DFT results

CuCaSF (space group P4/nmm, No. 129)
functional: r²SCAN
volume: 15.0 Å³/atom

Mn$_5$Pt$_6$Co (space group Cmmm, No. 65)
functional: GGA-PBEsol
volume: 13.9 Å³/atom

SrCO$_3$ (space group R3m, No. 160), uniaxial strain ∥ [1-100]: -1%
functional: BEEF-vdW
volume: 13.7 Å³/atom
observed: unstrained SrCO3 (Pnma): volume = 12.76 Å³/atom (diffraction)

PbSn3Cl8 (space group Pm-3m)
functional: r2SCAN+rVV10
volume: 27.3 Å³/atom

Hf$_3$Ta$_3$GeSi$_2$ (space group P-62m, No. 189)
functional: PET-OMat-S (machine-learned potential)
volume: 17.9 Å³/atom

GaNi$_2$SbO$_6$ (space group R3, No. 146)
functional: r2SCAN+U
volume: 10.3 Å³/atom

Ca2RuIrO6 (space group C2/m)
functional: r²SCAN
volume: 11.2 Å³/atom

InZrSc$_2$ (space group P4/mmm, No. 123), +2% equibiaxial strain in (001)
functional: r2SCAN+D3(BJ)-ATM
volume: 23.1 Å³/atom

Li2PbTiO4 (space group Pmn21)
functional: r²SCAN
volume: 13.0 Å³/atom

PdCo$_5$Ge$_3$ (space group Amm2, No. 38)
functional: r²SCAN
remark: doubtful
volume: 12.6 Å³/atom

CoCuRbO$_2$ (space group P2$_1$, No. 4)
functional: r2SCAN+U
volume: 18.7 Å³/atom

TcRb$_2$ClF$_5$ (space group I4mm, No. 107)
functional: r²SCAN
volume: 19.8 Å³/atom

NiCu2GeP4 (space group Cm)
functional: r2SCAN+rVV10
volume: 15.9 Å³/atom

GaCu$_2$GePS$_3$ (space group Cm, No. 8)
functional: r²SCAN
volume: 18.7 Å³/atom

Al$_2$MgO$_4$ (space group Imma, No. 74)
functional: r²SCAN
volume: 9.4 Å³/atom
observed: Al2MgO4 (Fd-3m): volume = 9.42 Å³/atom (diffraction)

thortveitite-type In2Ge2O7 (space group C2/m), +0.5% biaxial strain in the (001) plane
functional: GAM
volume: 13.6 Å³/atom
observed: unstrained In2Ge2O7 (C2/m): volume = 12.54 Å³/atom (diffraction)

Sc3AsTe3 (space group I4132)
functional: r²SCAN
volume: 26.9 Å³/atom

Mo (space group Ibam, No. 72)
functional: r²SCAN
volume: 15.9 Å³/atom
observed: Mo (Im-3m): volume = 15.58 Å³/atom (diffraction)

NdPd3H4 (space group I4/mmm)
functional: r2SCAN+rVV10
volume: 11.2 Å³/atom

ZrTa2Ir9 (space group P4/mmm)
functional: r²SCAN
volume: 15.0 Å³/atom

C$_6$H$_6$In$_2$F$_2$Se$_4$ (space group P-1, No. 2), under an applied pressure of 1 GPa
functional: HSE06+D3
volume: 15.9 Å³/atom

Ga$_{10}$PdLa$_2$ (space group I4/mmm, No. 139)
functional: r²SCAN
volume: 19.5 Å³/atom

Ba$_3$P$_4$O$_{13}$ (space group P-1, No. 2)
functional: r²SCAN
volume: 15.2 Å³/atom
observed: volume = 15.02 Å³/atom (293 K, diffraction)

MgAg2Ga6 (space group P21/c)
functional: r²SCAN
volume: 18.6 Å³/atom